First-principles data

formula	symmetry	system	functional	remark	volume [Å³/atom]	experimental value
AgAl	P2/m	-	EAM (force field)	doubtful: it relaxed to a cell whose proportions differ from the given one's by over 8%	16.7	AgAl (R-3m): volume = 17.18 Å³/atom (diffraction)
alpha-NaVO3	C2/c	-	r2SCAN+D4	-	13.6	NaVO3 (Cc): volume = 13.74 Å³/atom (diffraction)
Ca5Ge3O11	P-1	-	DFT (r2SCAN)	-	13.7	volume = 13.60 Å³/atom (diffraction)
MgHfB4	Immm	-	DFT (r2SCAN)	-	9.8	-
Sr2ZnZrSe5	Cmc2_1	-	r2SCAN+rVV10	-	25.5	-
ScNi2Pd4	Pmma	-	DFT (r2SCAN)	-	14.1	-
Fe6Pd	Cmmm	-	DFT (r2SCAN)	-	12.4	-
VCrGe2	C2/m	-	DFT (r2SCAN)	-	15.9	-
BaTaO2N	P4mm	-	DFT (r2SCAN)	-	14.3	-
scheelite-type HfGeO4	-	-	MACE-MPA-0 (machine-learned potential)	-	10.6	volume = 10.34 Å³/atom (diffraction)
Ba4ZnO5	I4	-	MACE-MPA-0 (machine-learned potential)	-	20.0	-
pyrite-type GeN2	Pa-3	(001)-plane biaxial strain: +0.5%	DFT (r2SCAN)	-	8.6	-